DFT results

HSE06 hybrid DFT predicts that ordered K1.5Na0.5ZrO3 (space group C2/m) has a computed direct band gap of 5.89 eV and a bandgap calculated with spin–orbit coupling (SOC) of 5.89 eV.
r2SCAN meta-GGA gives the (131) surface of ZrSi2 (space group Cmcm) a surface energy per unit area of 1.61 J/m2.
HSE06 hybrid DFT gives NiMn4O8 (space group C2/m) a computed band gap of 2.73 eV.
Boltzmann equation in r2SCAN gives MnPt3O8 (space group Pmc21) a proportion of κ_L due to wave-like phonon tunnelling at room temperature (Boltzmann equation, r2SCAN) of 0.27 % and a mean relative phonon linewidth at room temperature (BTE, r2SCAN) of 0.38 %.
r2SCAN+U gives Na2MnNpCl8 (space group P2/m) a d_NN(Mn–Cl) of 2.39 angstrom, a d_NN(Np–Cl) of 2.60 angstrom and a d_NN(Na–Cl) of 2.70 angstrom.
AM05 predicts that ZnLuAlTe4 (space group I-4) has a m_e* of 0.42 mₑ.
r2SCAN+rVV10 with HSE06 band edges predicts that the Ca(001)–Sc2O3(110) interface has a φ_Bn of 0.97 eV.
Experiment gives Cu2NiSn (alloy, Fm-3m) a formation enthalpy of -56.39 kJ/mol (298 K, tin solution drop calorimetry). r2SCAN meta-GGA predicts that Cu2NiSn (space group P4/nmm) has an E_f of -0.01 eV/atom.